DFT results

In the lab, Y2Si2O7 (C2/m) shows a volume of 12.92 Å³/atom (280 K, diffraction). According to r²SCAN, gamma-YPS has a volume of 12.9 Å3/atom. At the rVV10 level, Bi$_{2}$Br$_{4}$ICl (Cm) shows a volume of 36.4 Å3/atom. According to r²SCAN, Co$_{5}$Ni$_{6}$Ir (Immm) has a volume of 11.0 Å3/atom. According to r²SCAN, Cu$_{2}$CdPbS$_{3}$Te (Cm) has a volume of 24.1 Å3/atom. At the r²SCAN level, Ca$_{5}$P$_{3}$ (P6$_{3}$/mcm) shows a volume of 24.7 Å3/atom. At the r²SCAN level, La$_{2}$NiRh$_{2}$Si$_{3}$ (Amm2) shows a volume of 18.5 Å3/atom. According to r²SCAN, BaTiO(BO$_{3}$)F (P1) has a volume of 13.6 Å3/atom. At the r²SCAN level, Cu2ScInW4O16 (C2) shows a volume of 11.5 Å3/atom. According to LDA, CdZn$_{3}$Te$_{4}$ (P$\bar{4}$m2) (+1.6% biaxial strain in the (001) plane) has a volume of 29.6 Å3/atom. At the MACE-MPA-0 (machine-learned potential) level, Ca2MgPd4Al3 (P-4m2) shows a volume of 19.7 Å3/atom. At the r²SCAN level, MnCo$_{5}$ (P$\bar{3}$m1) shows a volume of 11.3 Å3/atom. At the r²SCAN level, Zr$_{2}$Cr$_{3}$Fe (C2/m) shows a volume of 16.2 Å3/atom.